Within DFT (r2SCAN), hafnium nickel germanide (HfNiGe) (Pnma) is found to have a shear modulus of 94.5 GPa, a Young's modulus of 240 GPa, a Poisson ratio of 0.27, a density of 11.3 g/cm³, a hydrostatic bulk modulus of 172 GPa and a universal anisotropy index of 0.14. Within DFT (r2SCAN), iron silicide (Fe₅Si₃) (P4/mmm) is found to have a shear modulus of 87 GPa and a Young's modulus of 224 GPa. Experimentally, Fe5Si3 (P63/mcm) has a Young's modulus of 225 GPa (polycrystal, 273 K, flexural resonance). Ba3Si2O7 (P21/c) was studied in DFT (r2SCAN), where its shear modulus equals 29 GPa and its Young's modulus equals 75 GPa. barium gallium iridium oxide (BaGaIrO₆) (P312) was studied in DFT (r2SCAN), where its shear modulus equals 30.6 GPa, its Young's modulus equals 81.9 GPa, its Poisson ratio equals 0.34, its density equals 6.17 g/cm³, its hydrostatic bulk modulus equals 77.3 GPa and its universal anisotropy index equals 2.3. NiGe₃P₄ (I4̄2m) was studied in DFT (r2SCAN), where its shear modulus equals 59 GPa and its Young's modulus equals 147 GPa. Bi₄GeTe₇ (P3̄m1) was studied in r2SCAN+rVV10, where its shear modulus equals 21 GPa and its Young's modulus equals 51 GPa. barium niobium sulfide (BaNb₃S₆) (P6̄2m) was studied in DFT (r2SCAN), where its shear modulus equals 34 GPa and its Young's modulus equals 86 GPa. Within DFT (r2SCAN), LaAg₄ intermetallic (I4/mmm) is found to have a shear modulus of 15.5 GPa, a Young's modulus of 43.6 GPa, a Poisson ratio of 0.41, a density of 8.66 g/cm³, a hydrostatic bulk modulus of 76.7 GPa and a universal anisotropy index of 1.3.